Simulation summary

Calculations on VW5Ir6 (space group Immm) with DFT (r2SCAN) yield a plasma frequency ω$_p$ of 6.78 eV, a root mean square (RMS) electron velocity on the Fermi surface of 7.31 ×10⁵ m/s, a product of resistivity and mean free path of 8.28 ×10⁻¹⁶ Ω m², a minimum plasma frequency of 6.28 eV, a max. plasma freq. of 7.33 eV and a resistivity–mean free path product along the best axis of 6.89 ×10⁻¹⁶ Ω m².

With r²SCAN+rVV10, we obtain for C8H7Cl2N3S (space group P-1) a volume per atom of 11.9 Å3/atom. Measurements on it find a volume of 12.18 Å³/atom (113 K, diffraction).

Calculations on Ba1 C2 Ce1 F1 O6 (space group R$\bar{3}$m) with r²SCAN+U yield a magnetic polarization J of 0.082 T.

Calculations on the cobalt nickel zinc germanide CoNiZnGe (space group F$\bar{4}$3m) with DFT (r2SCAN) yield a R at λ = 450 nm of 47 %, a R at λ = 550 nm of 46 %, a R at λ = 633 nm of 46 % and a R at λ = 650 nm of 46 %.

Calculations on As2 Ba3 N1 (space group P$\bar{6}$2m) with rMS-RPBEl yield a volume per atom of 31.9 Å3/atom.

Calculations on Br9 Cs3 Ge2 (space group P3m1) with r²SCAN+rVV10 yield an energy offset between the first and second valence bands of 0.91 eV.

Calculations on MgTlO6I (space group P312) with SevenNet-0 (machine-learned potential) yield an elastic stiffness coefficient c$_{44}$ of 36.10 GPa, a ν (Hill average) of 0.311, an aggregate compressional wave velocity V$_P$ of 4.814 km/s, a shear sound speed (polycrystalline) of 2.523 km/s and a Debye temperature derived from elastic moduli of 360.6 K.

With DFT (LDA), we obtain for an intermetallic WAu(110) slab (space group Pm$\bar{3}$m) (slab thickness = 18.1 Å) an electronic density of states near the Fermi level (within about 0.2 eV) of 1.075 states/eV per atom.

Calculations on FeAl2O4 (space group P1) with r²SCAN+U yield a density-of-states mass of conduction electrons of 2.3 m_e, an effective DOS N$_c$ (T = 300 K) of 8.7e+19 cm^-3, an energy of the next same-spin conduction band above the lowest conduction band of 0.10 eV, an energy distance to the bottom of the conduction band of opposite spin of 0.01 eV, an effective mass (holes) of 7.9 m_e and an effective hole mass for density of states calculations of 3.6 m_e.

Calculations on ZrPt2Ge3 (space group I4/mmm) with BEEF-vdW yield an electronic density of states near the Fermi level (within about 0.4 eV) of 0.391 states/eV per atom.

With G0W0 with spin-orbit coupling, we obtain for the sodium tin telluride Na$_4$SnTe$_4$ (space group P$\bar{4}$2$_1$c) a calculated band gap E$_g$ of 2.18 eV.

With DFT (r2SCAN), we obtain for Sr4Cu2WMoO12 (space group P4/m) (remark: without LO-TO splitting) a highest phonon wavenumber at q = 0 (without LO–TO splitting) of 839 cm⁻¹.

With r²SCAN+rVV10, we obtain for monolayer BiOCl stacked on monolayer PtSe$_2$ a binding energy per unit area of 12.3 meV Å⁻², a separation between the two sheets of 3.38 Å and an interface dipole potential step of -0.0694 eV.

Calculations on the magnesium gallium sulfide Mg$_2$Ga$_2$S$_5$ (space group P$\bar{3}$m1) with HSE06+D3 yield a calculated minimum vertical gap between the valence and conduction bands of 2.54 eV, a calculated E$_g$^SOC of 2.51 eV, a density of 3.34 g/cc and an energy relative to the most stable decomposition products of 7 meV per atom.

Calculations on Ag1 Al4 Ge1 Sb3 (space group P$\bar{4}$3m) with r²SCAN+D4 yield a total magnetic moment per atom of 0.00 Bohr magnetons per atom.

With DFT (r2SCAN), we obtain for La2ZrZn (space group P4mm) a ⟨q$_{Bader}$⟩(La) of 0.42 e, a ⟨q$_{Bader}$⟩(Zr) of 0.42 e and a ⟨q$_{Bader}$⟩(Zn) of -1.25 e.

Calculations on the barium palladium zinc antimonide Ba$_2$Pd$_4$ZnSb$_3$ (space group P$\bar{4}$m2) with DFT (r2SCAN) yield a ⟨q$_{Bader}$⟩(Ba) of 1.29 e, a ⟨q$_{Bader}$⟩(Pd) of -0.63 e, a ⟨q$_{Bader}$⟩(Zn) of 0.28 e and a ⟨q$_{Bader}$⟩(Sb) of -0.11 e.

Calculations on the potassium yttrium protactinium sulfide K$_3$Y$_3$PaS$_8$ (space group R$\bar{3}$m) with r²SCAN+rVV10 yield a ⟨q$_{Bader}$⟩(K) of 0.82 e, a ⟨q$_{Bader}$⟩(Y) of 2.04 e, a ⟨q$_{Bader}$⟩(Pa) of 2.23 e and a ⟨q$_{Bader}$⟩(S) of -1.35 e.

With r²SCAN+rVV10, we obtain for Br3 N1 Ra3 (space group C2/m) an average Bader volume per Ra atom of 35.4 Å3, an average Bader volume per N atom of 22.9 Å3 and an average Bader volume per Br atom of 45.0 Å3.

With PBEsol+DMFT, we obtain for the strontium ruthenium aluminum oxide Sr$_2$RuAlO$_6$ (space group Fm$\bar{3}$m) (biaxial ε$_∥$ = +2%, (001) plane) (remark: not the ground state) a maximum long-time d-shell magnetic moment in the paramagnetic phase of 2.316 Bohr magnetons and a largest unscreened (instantaneous) d-shell local moment of 2.638 Bohr magnetons.

With hybrid DFT (HSE06), we obtain for an Yb$_2$(C$_2$O$_4$)(HPO$_3$)$_2$·4H$_2$O(010) slab (space group P$\bar{1}$) (H termination above O, O, H, H and P, from the bulk band edges) an E$_{vac}$ − E$_{VBM}$ of 8.30 eV.

Calculations on the cesium calcium cadmium iodide Cs$_2$CaCdI$_6$ (space group P$\bar{3}$m1) with r²SCAN+rVV10 yield an effective mass of conduction electrons within the a–b plane of 0.38 m_e and a m$_e$*[001] of 9.3 m_e.

With DFT (r2SCAN), we obtain for Na5Dy4Si4O16F (space group I-4) (remark: signs depend on the cell's orientation) a r$_{63}$^el of 0.00 pm/V, a r$_{41}$^el of 0.00 pm/V, a r$_{13}$^el of 0.05 pm/V and a r$_{51}$^el of 0.05 pm/V.

With r²SCAN+rVV10 shifted to the HSE06 gap, we obtain for the sodium terbium plutonium telluride Na$_2$TbPuTe$_4$ (space group P2/m) a refractive index along c* at a wavelength of 589 nm of 2.65, a refractive index at 589 nm for light polarized along b of 2.80 and a refractive index n along [100] at λ = 589 nm of 3.01.